Simulation summary

crystal, space group, system, expt., functional, remark, result
Chevrel-phase LaMo6Se8, -, -, -, DFT-r2SCAN, -, energy above the convex hull 0.0 meV per atom; cohesive energy 4.76 eV atom⁻¹; density of states at the Fermi level 0.51 per eV per atom; unrenormalized Sommerfeld coefficient γ0 18.0 mJ/(mol K²); D_calc 7.00 g/cm3
IrLa3Mg, "P-1, #2", -, -, DFT-r2SCAN, -, energy above the convex hull 55 meV per atom; cohesive energy 4.55 eV atom⁻¹; density of states at the Fermi level 0.87 per eV per atom; unrenormalized Sommerfeld coefficient γ0 10.30 mJ/(mol K²); D_calc 6.72 g/cm3; heat of formation with spin-orbit effects included -0.416 eV atom⁻¹
CoCu2O24P6Ti3, "P1, #1", -, -, r²SCAN+U, -, energy above the convex hull 45 meV per atom; density of states at the Fermi level 0.21 per eV per atom; unrenormalized Sommerfeld coefficient γ0 18.4 mJ/(mol K²); D_calc 3.44 g/cm3
InRh2Sr2Zn, "Ibam, #72", -, -, DFT-r2SCAN, -, energy above the convex hull 89 meV per atom; cohesive energy 3.45 eV atom⁻¹; density of states at the Fermi level 0.39 per eV per atom; unrenormalized Sommerfeld coefficient γ0 5.46 mJ/(mol K²); D_calc 6.53 g/cm3
L12 ErPt3, -, -, formation enthalpy = -370 kJ/mol (by direct synthesis calorimetry), DFT-r2SCAN, 4f levels left out, energy above the convex hull 0.0 meV per atom; density of states at the Fermi level 0.72 per eV per atom; unrenormalized Sommerfeld coefficient γ0 6.80 mJ/(mol K²); D_calc 18.58 g/cm3; heat of formation with spin-orbit effects included -1.117 eV atom⁻¹
GeZr3, "P42/n, #86", -, -, "r²SCAN, harmonic, at constant volume", -, harmonic heat capacity CV at 298 K (r2SCAN) 94.8 J/(mol K)
Co2FeNSn, "P4/mmm, #123", -, -, DFT-r2SCAN, -, energy above the convex hull 169 meV per atom; cohesive energy 4.36 eV atom⁻¹; density of states at the Fermi level 0.27 per eV per atom; unrenormalized Sommerfeld coefficient γ0 3.15 mJ/(mol K²); D_calc 8.88 g/cm3; heat of formation with spin-orbit effects included 0.079 eV atom⁻¹
AlNbTa, "Imma, #74", -, -, PBEsol+DMFT, -, Sommerfeld coefficient γ 5.646 mJ/(mol K²)
PaRuZn2, "P21/m, #11", -, -, DFT-r2SCAN, -, energy above the convex hull 0.0 meV per atom; cohesive energy 4.34 eV atom⁻¹; density of states at the Fermi level 0.42 per eV per atom; unrenormalized Sommerfeld coefficient γ0 4.00 mJ/(mol K²); D_calc 10.9 g/cm3; heat of formation with spin-orbit effects included -0.437 eV atom⁻¹
CuNi2Pt, "I4/mmm, #139", -, -, DFT-r2SCAN, -, energy above the convex hull 44 meV per atom; cohesive energy 4.79 eV atom⁻¹; density of states at the Fermi level 0.79 per eV per atom; unrenormalized Sommerfeld coefficient γ0 7.44 mJ/(mol K²); D_calc 12.95 g/cm3; heat of formation with spin-orbit effects included -0.066 eV atom⁻¹
AlCo2Si (110), "P4/mmm, #123", 3.8 Å film, -, PBEsol+DMFT, -, Sommerfeld coefficient γ 22.812 mJ/(mol K²)
GeMo3Sc2Si3, "Pnma, #62", element: Ge, -, "a learned potential, harmonic, on a structure that the potential relaxed and DFT didn't", -, "ω_upper/ω_lower of the lowest phonon gap (MLIP, 1 if none) 1.11; EZP (ML potential) 47.6 meV per atom; vibrational entropy at 298 K from a machine-learning potential 209.7 J/(mol K); Ge-projected average phonon frequency ⟨ω⟩ (ML potential) 207 1/cm; MLIP-predicted per-axis RMS thermal displacement of Ge atoms at 298 K 0.061 Å"
Co2Sc3Sn4, "C2/m, #12", -, -, DFT-r2SCAN, -, energy above the convex hull 58 meV per atom; cohesive energy 4.26 eV atom⁻¹; density of states at the Fermi level 0.46 per eV per atom; unrenormalized Sommerfeld coefficient γ0 9.81 mJ/(mol K²); D_calc 6.57 g/cm3; heat of formation with spin-orbit effects included -0.417 eV atom⁻¹
Cs5Ce2F12, C2/m, -, -, r²SCAN+U, -, energy above the convex hull 11 meV per atom; density of states at the Fermi level 0.54 per eV per atom; unrenormalized Sommerfeld coefficient γ0 24.3 mJ/(mol K²); D_calc 4.66 g/cm3
F4Pu2Te, "R-3m, #166", -, -, DFT-r2SCAN, -, energy above the convex hull 13 meV per atom; cohesive energy 5.28 eV atom⁻¹; density of states at the Fermi level 0.11 per eV per atom; unrenormalized Sommerfeld coefficient γ0 1.82 mJ/(mol K²); D_calc 9.58 g/cm3; heat of formation with spin-orbit effects included -3.486 eV atom⁻¹
Au5SiSb, P4/mmm, -, -, DFT-r2SCAN, -, energy above the convex hull 83 meV per atom; cohesive energy 3.42 eV atom⁻¹; density of states at the Fermi level 0.24 per eV per atom; unrenormalized Sommerfeld coefficient γ0 3.92 mJ/(mol K²); D_calc 14.31 g/cm3; heat of formation with spin-orbit effects included 0.061 eV atom⁻¹
ScFeP, P21/m, -, -, DFT-r2SCAN, -, energy above the convex hull 73 meV per atom; cohesive energy 5.08 eV atom⁻¹; density of states at the Fermi level 0.31 per eV per atom; unrenormalized Sommerfeld coefficient γ0 2.19 mJ/(mol K²); D_calc 5.05 g/cm3
WPt2, I4/mmm, -, -, DFT-r2SCAN, -, energy above the convex hull 52 meV per atom; cohesive energy 6.74 eV atom⁻¹; density of states at the Fermi level 0.61 per eV per atom; unrenormalized Sommerfeld coefficient γ0 4.32 mJ/(mol K²); D_calc 20.72 g/cm3; heat of formation with spin-orbit effects included -0.271 eV atom⁻¹
ErPd2Si2, I4/mmm, -, -, DFT-r2SCAN, -, energy above the convex hull 0.0 meV per atom; density of states at the Fermi level 0.42 per eV per atom; unrenormalized Sommerfeld coefficient γ0 4.95 mJ/(mol K²); D_calc 8.67 g/cm3
O6PbTi2Zr, "Fm-3m, #225", at 8 GPa, -, PBEsol+DMFT, -, Sommerfeld coefficient γ 17.16 mJ/(mol K²)
CrRh5Zn4, "P4/mmm, #123", -, -, DFT-r2SCAN, -, energy above the convex hull 17 meV per atom; cohesive energy 4.05 eV atom⁻¹; density of states at the Fermi level 0.53 per eV per atom; unrenormalized Sommerfeld coefficient γ0 12.4 mJ/(mol K²); D_calc 10.3 g/cm3
NZnZr6, "P-1, #2", -, -, DFT-r2SCAN, -, energy above the convex hull 113 meV per atom; cohesive energy 5.57 eV atom⁻¹; density of states at the Fermi level 0.78 per eV per atom; unrenormalized Sommerfeld coefficient γ0 14.72 mJ/(mol K²); D_calc 6.59 g/cm3
Ta3V2CN4, P-6m2, -, -, PBEsol+DMFT, -, Sommerfeld coefficient γ 10.45 mJ/(mol K²)
Al3Ni2Ta, "P4/mmm, #123", -, -, PBEsol+DMFT, -, Sommerfeld coefficient γ 5.124 mJ/(mol K²)